MnP4O11 in P21/c, #14 by r2SCAN+U → electron effective mass along b 0.50 m0, electron effective mass at 10° from the normal to the ab plane 0.53 m0, effective electron mass at 10° to the a direction 0.61 m0
Ni2AuIn in P4/mmm, #123, (100) biaxial strain, ε = +0.75% by MACE-MPA-0 (machine-learned potential) → volume per atom 15 Å3/atom
BaMg4Ge3 in P4/mmm, #123 by r2SCAN → free-carrier plasma frequency 1.06 eV, RMS Fermi velocity 3.65 ×10⁵ m/s, figure of merit ρ0λ 175 ×10⁻¹⁶ Ω m², lowest Drude plasma frequency 1.01 eV, largest intraband plasma frequency 1.08 eV, figure of merit ρλ along the optimal transport axis 167 ×10⁻¹⁶ Ω m²
LiH4IO6·H2O in P-1, #2 by r2SCAN+rVV10 → hydrogen 1s occupation number per atom 0.3, H 1s-band center vs. VBM (occupied states) -6.33 eV, iodine 5p occupation number per atom 1.5, I 5p-band center vs. VBM (occupied states) -6.53 eV, oxygen 2p occupation number per atom 5.0, O 2p-band center vs. VBM (occupied states) -2.59 eV
La2ScAg2 in P4/mbm, #127 by r2SCAN → free-carrier plasma frequency 2.37 eV, RMS Fermi velocity 2.28 ×10⁵ m/s, figure of merit ρ0λ 21.5 ×10⁻¹⁶ Ω m², lowest Drude plasma frequency 2.18 eV, largest intraband plasma frequency 2.71 eV, figure of merit ρλ along the optimal transport axis 15.8 ×10⁻¹⁶ Ω m²
Lu2TlC in R-3m by r2SCAN → volume per atom 21 Å3/atom
Ti2Ru8Zn3InGa2 in I4/mmm, #139 by PET-OMat-S (machine-learned potential) → volume per atom 14 Å3/atom
LaPdAu4 in P-6m2, #187 by r2SCAN → hyperbolic spectral bandwidth Δ(ħω) 0.00 eV, avg. Im ε_inter for λ from 800 to 2500 nm 40
Mo3Ge2 in P-1, #2 by r2SCAN → net magnetization 0.0 μB per atom
MgNbF6 in C2/m, #12, (1 1 -1) surface plane, terminated by half a layer of F over F by r2SCAN → γ_surf 0.3 J/m^2
CaAuAgIn in F-43m, #216, neutral In vacancy (VIn), 32-atom cell, μi = μi(pure element) by r2SCAN (remark: doubtful) → formation energy E_f 1.5 eV
SrBi2Nb2O9 in Cmc21, electrons by HSE06+SOC → thermoelectric power at 300 K and a carrier density of 1e+18 cm⁻³ -552 uV/K, thermoelectric power at 300 K and a carrier density of 1e+19 cm⁻³ -355 uV/K, thermoelectric power at 300 K and a carrier density of 1e+20 cm⁻³ -168 uV/K, thermoelectric power at 300 K and a carrier density of 1e+21 cm⁻³ -32 uV/K
bcc palladium, spin-unpolarized by r2SCAN+rVV10 → volume per atom 15 Å3/atom [lab value: Pd (Fm-3m): volume 14.71 Å³/atom (diffraction)]
TaMo2 in Fd-3m, #227 by LDA → density of states N(E) averaged over approximately EF ± 0.4 eV 0.985 states/eV per atom
SrZnGa2Al in I-4m2, #119 by r2SCAN → electric field gradient Vzz at Sr 2.16 ×10²¹ V/m², ηQ(Sr) 0.00, magnitude of CQ(Sr) 16.0 MHz, highest pure quadrupole resonance frequency of strontium 2.66 MHz, electric field gradient Vzz at Zn -3.22 ×10²¹ V/m², ηQ(Zn) 0.00
Cs3NbO4 in Imm2, -0.75% biaxial strain in the (001) plane by r2SCAN → theoretical Eg^dir 4.038 eV
C25H32N2O7 in P1, #1 by r2SCAN+rVV10 → C11 17.8 GPa, C12 6.9 GPa, C13 6.4 GPa, C22 24.5 GPa, C23 5.1 GPa, C33 22.1 GPa
Ga7P3As2Sb2 in R3m, #160, [11-20], [0001] shear strain component = +2.4% by r2SCAN → strain energy per atom 1.658 meV atom⁻¹, tangential stress 0.951 GPa
AgGa3As2Te2 in P-4m2, #115 by BLYP → incompressibility 39 GPa
amorphous ZrO2, Ti on Zr's site, mean over sites by r2SCAN (remark: the same calculation in HSE06 failed its lab check; a learned potential made the glass) → (+1/0) CTL above the VBM 0.17 eV, (0/−1) CTL above the VBM 3.12 eV, (−1/−2) CTL above the VBM 3.90 eV
SrCoPdO6 in P-31m, #162, uniaxial strain ε = +2% along [0001] by PBEsol (remark: doubtful) → volume per atom 13 Å3/atom
Sc2Sb2SeS5 in Pm, #6 by HSE06+D3 → formation energy referenced to the P21/m phases of ScSbSe3 and ScSbS3 -0.029 meV atom⁻¹
BaAl2 in Imma, #74 by r2SCAN → barium 5p occupation number per atom 5.9, barycentre of the filled part of the Ba 5p band referenced to the Fermi energy -14.06 eV, aluminum 3p occupation number per atom 2.6, barycentre of the filled part of the Al 3p band referenced to the Fermi energy -2.37 eV
HfRuIrIn in F-43m, #216 by r2SCAN → indium 5s occupation number per atom 1.0, barycentre of the filled part of the In 5s band referenced to the Fermi energy -7.32 eV, indium 5p occupation number per atom 2.2, barycentre of the filled part of the In 5p band referenced to the Fermi energy -4.18 eV